With Eliashberg theory (on r2SCAN's linear response, with PBEsol's spin-orbit correction), we obtain for Ta2Se in P4/nmm an electronic heat capacity coefficient calculated with r2SCAN, after any correction for spin-orbit interaction of 10.42 mJ/(mol K²), a total EPC strength of 0.89, a relative spread of the superconducting gap over the Fermi surface (r2SCAN, with any SOC correction) of 41 %, a clean-limit λL (r2SCAN, SOC-corrected where applicable) of 127 nm, a ξ0 (clean limit) of 22.4 nm and a λ⟨ω²⟩ (r2SCAN, with any SOC correction) of 192 meV². In the lab, Ta2Se (P4/nmm) shows a Sommerfeld coefficient of 12.39 mJ/(mol K²) (from the low-temperature heat capacity, on a polycrystal) and an electron–phonon coupling constant of 0.61 (layered tetragonal, tP6, ceramic, by McMillan's formula, heat capacity with McMillan equation).
With r2SCAN with the coupling to phonons, we obtain for V2AlC MAX phase in P63/mmc an electronic heat capacity coefficient calculated with r2SCAN, after any correction for spin-orbit interaction of 8.60 mJ/(mol K²). In the lab, it shows a Sommerfeld coefficient of 9.08 mJ/(mol K²) (MAX phase, low-temperature heat capacity).
With r2SCAN with the coupling to phonons, we obtain for Cu in Fm-3m an electronic heat capacity coefficient calculated with r2SCAN, after any correction for spin-orbit interaction of 0.76 mJ/(mol K²). Measurements on Cu (Fm-3m) find a Sommerfeld coefficient of 0.691 mJ/(mol K²) (fcc).
With Eliashberg theory (on r2SCAN's linear response, with PBEsol's spin-orbit correction), we obtain for L12 LaSn3 in Pm-3m an electronic heat capacity coefficient calculated with r2SCAN, after any correction for spin-orbit interaction of 12.39 mJ/(mol K²), a Tc (anisotropic Eliashberg, r2SCAN, any SOC correction included) of 6.2 K, a r2SCAN electron-phonon coupling constant λ including any spin-orbit correction of 1.09, a Tc from the isotropic Eliashberg equations using r2SCAN with any SOC correction applied of 6.1 K, a relative spread of the superconducting gap over the Fermi surface (r2SCAN, with any SOC correction) of 23 % and a clean-limit λL (r2SCAN, SOC-corrected where applicable) of 42 nm. In experiments on LaSn3 (Pm-3m), the Sommerfeld coefficient is 11.68 mJ/(mol K²).
Calculations on hexagonal WC in P-6m2 with Eliashberg theory (on r2SCAN's linear response, with PBEsol's spin-orbit correction) yield an electronic heat capacity coefficient calculated with r2SCAN, after any correction for spin-orbit interaction of 0.75 mJ/(mol K²), a Tc (anisotropic Eliashberg, r2SCAN, any SOC correction included) of 0.0 K, a total EPC strength of 0.16, a Tc (isotropic Migdal–Eliashberg) of 0.0 K, a λ⟨ω²⟩ (r2SCAN, with any SOC correction) of 547 meV² and a logarithmic average phonon frequency ω_log in r2SCAN, including any spin-orbit correction of 42.8 meV. In experiments on WC (P-6m2), the Sommerfeld coefficient is 0.79 mJ/(mol K²). In experiments on WC (cubic, Fm-3m), the superconducting temperature is 10 K (rapidly cooled from melt).
With Eliashberg theory (on r2SCAN's linear response, with PBEsol's spin-orbit correction), we obtain for rock-salt HfN in Fm-3m an electronic heat capacity coefficient calculated with r2SCAN, after any correction for spin-orbit interaction of 2.75 mJ/(mol K²), a Tc (anisotropic Eliashberg, r2SCAN, any SOC correction included) of 14.0 K, a total EPC strength of 0.97, a Tc (isotropic Migdal–Eliashberg) of 13.3 K, a relative spread of the superconducting gap over the Fermi surface (r2SCAN, with any SOC correction) of 49 % and a clean-limit λL (r2SCAN, SOC-corrected where applicable) of 30 nm. As measured, it has a Sommerfeld coefficient of 2.72 mJ/(mol K²) (B1, low-temperature specific heat) and a superconducting temperature of 6.2 K.
Calculations on D022-TiGa3 in I4/mmm with r2SCAN with the coupling to phonons yield an electronic heat capacity coefficient calculated with r2SCAN, after any correction for spin-orbit interaction of 3.75 mJ/(mol K²). When it is measured, the Sommerfeld coefficient is 3.6 mJ/(mol K²) (tetragonal).
With r2SCAN with the coupling to phonons, we obtain for YB2C2 in Pbam (spin-orbit: if heavy) an electronic heat capacity coefficient calculated with r2SCAN, after any correction for spin-orbit interaction of 2.90 mJ/(mol K²). In the lab, YB2C2 (P4/mbm) shows a Sommerfeld coefficient of 3.15 mJ/(mol K²) (below 1.6 K, by heat capacity, on a textured polycrystal).
Calculations on Ti2GeC MAX phase in P63/mmc with r2SCAN with the coupling to phonons yield an electronic heat capacity coefficient calculated with r2SCAN, after any correction for spin-orbit interaction of 5.43 mJ/(mol K²). Experiment gives it a Sommerfeld coefficient of 4.8 mJ/(mol K²) (at low temperatures, from the heat capacity).
With r2SCAN with the coupling to phonons, we obtain for C49 TiSi2 in Cmcm (spin-orbit: if heavy) an electronic heat capacity coefficient calculated with r2SCAN, after any correction for spin-orbit interaction of 2.16 mJ/(mol K²). Measurements on TiSi2 (face-centred orthorhombic, Fddd) find a Sommerfeld coefficient of 3.36 mJ/(mol K²) (single crystal, low-temperature heat capacity).
Calculations on ZrN in R-3m (spin-orbit: if heavy) with r2SCAN with the coupling to phonons yield an electronic heat capacity coefficient calculated with r2SCAN, after any correction for spin-orbit interaction of 2.59 mJ/(mol K²). As measured, ZrN (B1, Fm-3m) has a Sommerfeld coefficient of 2.66 mJ/(mol K²) (low-temperature specific heat).
Calculations on silver subfluoride (Ag2F) with r2SCAN with the coupling to phonons yield an electronic heat capacity coefficient calculated with r2SCAN, after any correction for spin-orbit interaction of 1.02 mJ/(mol K²). Experimentally, it has a Sommerfeld coefficient of 0.621 mJ/(mol K²).